| formula | symmetry | case | expt. | theory | remark | result |
|---|---|---|---|---|---|---|
| B4NdRh4 | P4_2/nmc | - | - | r2SCAN | - | electronic density of states at the Fermi level N(E_F) 0.52 per eV per atom |
| Fm-3m Co2MnGe(110) on Fm-3m Na2Se(110), fit 2 | - | - | - | r²SCAN+rVV10 with HSE06 band edges | this method failed a lab check: a barrier's change between two metals on one substrate | n-type Schottky barrier height 0.274 eV; p-type Schottky barrier height 2.67 eV |
| ordered Mg0.5Hg0.5Te | Pmn2_1 | - | - | PBEsol | - | hole effective mass (harmonic mean over directions) 0.407 mₑ |
| Ba4H6Lu2NaO6Sc | P4nc | - | - | an estimate of Ce³⁺'s light (r²SCAN+U ΔSCF and a learned potential's force constants) | - | estimated ΔE_Stokes(Ce³⁺) 0.46 eV; predicted full width at half maximum of each of the two Ce³⁺ emission sub-bands at 300 K 359 meV |
| ordered Sc2AgGa0.5Al0.5 | R-3m | - | - | r2SCAN | - | volume per atom 19.7 Å³ per atom |
| NiO4RhZn | Imma | - | - | r²SCAN+U | - | ⟨V_Bader⟩(Zn) 10.8 Å^3; ⟨V_Bader⟩(Ni) 8.3 Å^3; ⟨V_Bader⟩(Rh) 10.8 Å^3; ⟨V_Bader⟩(O) 11.1 Å^3 |
| amorphous Ti–Pb–O (28.6 at.% Ti, 7.1 at.% Pb and 64.3 at.% O) | - | - | - | r²SCAN+rVV10 | a learned potential made the glass | mass per unit volume 5.074 g/cm^3; modulus of elasticity in tension 96.6 GPa; ⟨CN_cation⟩ 5.74; average nearest-neighbor bond length 2.080 Å; E_form -3.04 eV atom⁻¹ |
| MgS | F-43m | start: r²SCAN | - | G0W0@r²SCAN | - | lowest direct r2SCAN+G0W0 bandgap 5.55 eV; offset of the smallest direct gap above the band gap in G0W0 starting from r2SCAN 0.00 eV |
| AcBi3S6 | P2_1/m | Bi on the S site, on the 2e position, fractional coordinates 0.1, 0.25, 0.93 | - | r²SCAN+rVV10 with HSE06 band edges | further charges may be stable | FWHM at 300 K of the luminescence from electron capture by a centre of charge 0 0.32 eV |
| alpha-O2Se | - | (001) plane strained biaxially by -2% | unstrained O2Se (P42/mbc): volume = 14.58 Å³/atom (139 K, diffraction) | MACE-MPA-0+D3(BJ) (machine-learned potential) | - | volume per atom 14.3 Å³ per atom |
| S6Tl3U2V | C2/m | - | - | r2SCAN | - | conduction-band effective mass 2.40 mₑ |
| BaCuBi2 | Cmcm | - | - | r²SCAN+rVV10 | - | ⟨V_Bader⟩(Ba) 28.9 Å^3; ⟨V_Bader⟩(Cu) 18.0 Å^3; ⟨V_Bader⟩(Bi) 36.3 Å^3 |